Computed values

ZrSnTe (P4/nmm), (001) surface, ending in Te over Zr by r2SCAN → shift of the outer Te atoms toward the vacuum, relative to the slab midplane 0.10 Å
CaFeCoSi2 (I-4m2, tetragonal) by r2SCAN → atomic volume 15.0 A^3/atom
KSmSe2 (R-3m, rhombohedral) by r2SCAN+rVV10 and r2SCAN → averaged LO-phonon energy E_LO 25 meV
Mg3Ag4In (R-3m) by r2SCAN → hyperbolic spectral bandwidth Δ(ħω) 0.00 eV, absorptive part ε_2 of the interband dielectric function averaged from 800 to 2500 nm 14
Gd3FeO6 (Cmc21, orthorhombic) by r2SCAN+U → rms vibrational amplitude of gadolinium along a single axis at T = 0 K 0.031 Å, rms vibrational amplitude of iron along a single axis at T = 0 K 0.039 Å, rms vibrational amplitude of oxygen along a single axis at T = 0 K 0.056 Å
LiCdSI (R3m, rhombohedral) by HSE06 → calculated direct band gap 2.77 eV, calculated band gap with SOC 2.61 eV, calculated spin-orbit-corrected direct band-gap energy 2.61 eV
LaTe (100)/MgO (100) by r2SCAN+rVV10 (remark: this method failed a lab check: work of separation) → separation work 0.464 J/m^2
Ca4Pd3Ge (Pmm2, orthorhombic) by r2SCAN → imaginary dielectric function ε_2 (interband only) at 0.5 eV 41, imaginary dielectric function ε_2 (interband only) at 0.75 eV 39, imaginary dielectric function ε_2 (interband only) at 1 eV 23, imaginary dielectric function ε_2 (interband only) at 1.25 eV 20, imaginary dielectric function ε_2 (interband only) at 1.5 eV 17, imaginary dielectric function ε_2 (interband only) at 2 eV 11
γ′-trinickel aluminide (Pm-3m, cubic), uniaxial strain ∥ [001]: +2% by LDA+SOC → electronic DOS in a window of about ±0.2 eV centered on the Fermi energy 1.058 states/eV per atom, largest local magnetic moment (spin contribution) 0.191 μB, magnitude of the largest atomic orbital magnetic moment 0.012 μB; vs measured: unstrained Ni3Al (cubic Cu3Au type (L1_2), Pm-3m): ordered moment 0.075 μB (for Ni, magnetisation)
CaRh2Ge2 (I4/mmm, tetragonal) by r2SCAN → intraband plasma frequency Ω_p 4.3 eV, root-mean-square Fermi velocity 0.70 ×10⁶ m/s, logarithmic average phonon frequency ω_log 17 meV, α²F(ω)/ω-weighted RMS phonon energy 20 meV, product λ⟨ω²⟩ of electron-phonon coupling strength and mean-square phonon energy 87 meV², phonon energy ħω where cumulative λ(ω) reaches λ/2 18 meV
antifluorite Mg2Ge (Fm-3m), interstitial Li by r2SCAN with HSE06 band edges → charge-state transition level (0/+) referenced to the VBM 0.50 eV, charge-state transition level (0/+) under the CBM 0.01 eV
BaMg6Cd2 (P4/mmm, tetragonal) by r2SCAN → absorption cross section per unit volume of a small sphere in water from 400 to 700 nm 13 μm²/μm³, absorption cross section per unit volume of a small sphere in water from 700 to 1350 nm 2.9 μm²/μm³
C3H6N8 (P-1), at 1.5 GPa by HSEsol (remark: doubtful) → harmonic mean of the directional hole effective masses 2.987 m0
Co2TiIn (P4/mmm, tetragonal) by r2SCAN → ρλ product along the least favorable axis 36.0 ×10⁻¹⁶ Ω m²
LiPdF6 (R-3, rhombohedral) by r2SCAN → absorption cross section per unit volume of a small sphere in water from 400 to 700 nm 5.0 μm²/μm³, absorption cross section per unit volume of a small sphere in water from 700 to 1350 nm 5.1 μm²/μm³
Cs4BaSr3Sb3AsO12 (P3, trigonal) by r2SCAN → crystal density 4.89 g cm⁻³, energy relative to competing phases -3 meV/atom, cohesive energy (E_coh) 4.44 eV atom⁻¹
scheelite-type CaMoO4 (I41/a), Sr substituting for Ca, 25% Sr by HSE06 → calculated largest energy gap near the Fermi level 5.150 eV, calculated energy gap between occupied and unoccupied states 5.150 eV; vs measured: undoped CaMoO4 (I41/a): band gap 4.76 eV (single crystal, optical absorption edge)
antimony (C2/m, monoclinic) by HSE06+D3(BJ) → bulk modulus B 50 GPa; vs measured: Sb (rhombohedral, R-3m): bulk modulus 38.2 GPa
MoCo2 (Immm, orthorhombic), +1% isotropic strain within the (001) plane by BLYP → magnetic moment 0.37 Bohr magnetons per atom
Fe3Co3Ga2 (Pmmm, orthorhombic), (112) surface plane by r2SCAN → WF 4.68 eV
Y4AuPSe2 (P2/m, monoclinic) by r2SCAN → P-site V_zz 0.67 ×10²¹ V/m², (V_xx − V_yy)/V_zz at the P site 0.20
FeIr2Al3 (P4/mmm) by r2SCAN (remark: metallic, and in good metals electrons carry most of the heat) → Pugh's ratio B/G 1.61, longitudinal wave velocity 6.15 km s⁻¹, transverse speed of sound 3.59 km s⁻¹, average sound velocity 3.98 km s⁻¹, Debye temperature 507 K, theoretical minimum κ_L 1.4 W/(m K)
Sr5In2P6 (Pbam, orthorhombic), (110) surface plane, top layer a half-occupied layer of Sr, then In and, on the other side, top layer a half-occupied layer of Sr, then P by r2SCAN+rVV10 → γ_avg 0.81 J/m^2, energy of occupied surface states above the valence band maximum 0.15 eV, isotropic part of the mean tensile surface stress 0.5 N/m
Ce2OsSi3 (Fmmm, orthorhombic) by r2SCAN (remark: the magnetic order is undecided) → maximum atomic magnetic moment μ_max 0.72 μB, volume magnetization μ_0M 0.00 T, absolute value of the spin polarization at E_F 0.00 %, lowest energy among non-FM spin configurations, referenced to FM -3 meV per magnetic atom